Computed values

SCAN run on CdIn2SiO6 in R-3 finished: hole mass (harmonic mean over directions) = 1.598 m_e
mTASK run on ZnIn2ZrN4 in I-4 (remark: doubtful) finished: hole mass (harmonic mean over directions) = 1.636 m_e
r2SCAN meta-GGA run on BaAu2SnTe2Se2 in C2 finished: hole mass (harmonic mean over directions) = 0.533 m_e
r2SCAN meta-GGA run on rhombohedral Cd3 Se2 Te3 Zn2 in R3m, no. 160, +6.75% shear strain between [1-100] and [0001] finished: hole mass (harmonic mean over directions) = 0.332 m_e, energy relative to the unstrained cell = 6.365 meV/atom, shear stress = 0.991 GPa
revTPSS run on Ir4Sb4SeS3 in R3 finished: hole mass (harmonic mean over directions) = 0.431 m_e
SG4 run on monoclinic Ge1 O4 Ti1 in P2_1, no. 4, 2 + 2 superlattice (remark: doubtful) finished: hole mass (harmonic mean over directions) = 3.717 m_e
DFT (PBEsol) run on rhombohedral Cd1 I3 Na1 in R-3, no. 148, -2% biaxial strain in the (0001) plane finished: hole mass (harmonic mean over directions) = 0.855 m_e, energy relative to the unstrained cell = 2.822 meV/atom, mean in-plane stress, positive in tension = -0.578 GPa
r2SCAN+D3(BJ)+SOC run on Cs2LiRhCl6 in P-3m1 (remark: doubtful) finished: hole mass (harmonic mean over directions) = 4.006 m_e
LDA+U run on trigonal Fe2 O6 Sr1 in P-31m, no. 162 (remark: not the ground state; doubtful) finished: hole mass (harmonic mean over directions) = 3.641 m_e
DFT-LDA run on orthorhombic Ba1 Mg3 O5 Sr1 in Imm2, no. 44 finished: hole mass (harmonic mean over directions) = 0.800 m_e
r2SCAN meta-GGA run on ScInN2 in P3m1, -1.2% uniaxial strain along [0001] finished: hole mass (harmonic mean over directions) = 0.604 m_e, energy relative to the unstrained cell = 0.260 meV/atom, uniaxial stress, positive in tension = -0.285 GPa
LAK run on K2NiF4-type strontium orthostannate in I4/mmm, no. 139, at 3 GPa finished: hole mass (harmonic mean over directions) = 1.396 m_e
DFT (PBEsol) run on scheelite-type calcium tungstate, +3% biaxial strain in the (100) plane (remark: doubtful) finished: hole mass (harmonic mean over directions) = 2.031 m_e
AK13 run on Au2Al2SeS3 in C2, on the lattice of Ag2Al2SeS3 finished: hole mass (harmonic mean over directions) = 0.792 m_e
DFT (PBEsol) run on cubic I1 Li6 O5 P1 in F-43m, no. 216, +2% biaxial strain in the (001) plane (remark: doubtful) finished: hole mass (harmonic mean over directions) = 2.814 m_e
r2SCAN meta-GGA run on Ba2SrAl2As4 in C2/m finished: hole mass (harmonic mean over directions) = 0.594 m_e
DFT-LDA run on Ca2PtO4 in Pbam (remark: doubtful) finished: hole mass (harmonic mean over directions) = 2.028 m_e
TASK run on tetragonal cesium lead bromide in P4/mbm, no. 127, -2% uniaxial strain along [001] finished: hole mass (harmonic mean over directions) = 0.259 m_e; vs expt.: unstrained CsPbBr3 (Pnma): hole mass 0.24 m_e (single crystal, angle-resolved photoelectron spectroscopy)
DFT-LDA run on triclinic C4H20B4Cl2P2O6 in P-1, no. 2 (remark: doubtful) finished: hole mass (harmonic mean over directions) = 3.621 m_e
DFT-LDA run on trigonal Pt2 S3 Se3 Sn1 in P3m1, no. 156 finished: hole mass (harmonic mean over directions) = 1.086 m_e
DFT (PBEsol) run on Mg2GaAl3O8 in R3m, +2.4% biaxial strain in the (10-10) plane, other dimensions held finished: hole mass (harmonic mean over directions) = 1.524 m_e, energy relative to the unstrained cell = 14.15 meV/atom, mean in-plane stress, positive in tension = 9.686 GPa
HSE06+D3 run on triclinic C8H10ClNO in P-1, no. 2 (remark: doubtful) finished: hole mass (harmonic mean over directions) = 2.313 m_e
r2SCAN+D3(BJ) run on PtSn2Se6 in R-3 finished: hole mass (harmonic mean over directions) = 0.386 m_e, shear modulus (Hill average) = 21.80 GPa, Young's modulus (Hill average) = 54.04 GPa, elastic constant C11 = 127.2 GPa, elastic constant C12 = 30.26 GPa
HSE06+D3 run on rhombohedral C4 F6 in R-3m, no. 166, at 1.5 GPa (remark: doubtful) finished: hole mass (harmonic mean over directions) = 7.906 m_e
DFT (PBEsol) run on 2H-YCuO2 in P63/mmc (remark: doubtful) finished: hole mass (harmonic mean over directions) = 1.630 m_e
r2SCAN+rVV10 run on cubic Hf1 O6 Sn2 Sr1 in F-43m, no. 216 (remark: doubtful) finished: hole mass (harmonic mean over directions) = 1.017 m_e
rVV10 run on monoclinic C7H8P4Te in P2_1, no. 4 finished: hole mass (harmonic mean over directions) = 0.905 m_e
r2SCAN meta-GGA run on 4H-SiC in P63mc, +3.6% shear strain between [1-100] and [0001] finished: hole mass (harmonic mean over directions) = 0.604 m_e, energy relative to the unstrained cell = 7.214 meV/atom, shear stress = 6.211 GPa; vs expt.: unstrained SiC (4H, P63mc): hole mass 1 m_e (density-of-states)
DFT (PBEsol) run on alpha-boron, +2.4% biaxial strain in the (11-20) plane, other dimensions held finished: hole mass (harmonic mean over directions) = 0.294 m_e, energy relative to the unstrained cell = 12.27 meV/atom, mean in-plane stress, positive in tension = 12.86 GPa; vs expt.: unstrained B (β-rhombohedral, R-3m): hole mass 1.8 m_e
r2SCAN meta-GGA run on cubic As1 Hf4 Rh4 Sb3 in P-43m, no. 215, on the lattice of Ti4Rh4Sb3As finished: hole mass (harmonic mean over directions) = 0.347 m_e
r2SCAN+D3(BJ)-ATM run on orthorhombic Hg1 Se1 Te3 Zn3 in Pmm2, no. 25 (remark: doubtful) finished: hole mass (harmonic mean over directions) = 0.456 m_e
r2SCAN+rVV10 run on orthorhombic Hg1 S1 Te3 Zn3 in Amm2, no. 38 finished: hole mass (harmonic mean over directions) = 0.171 m_e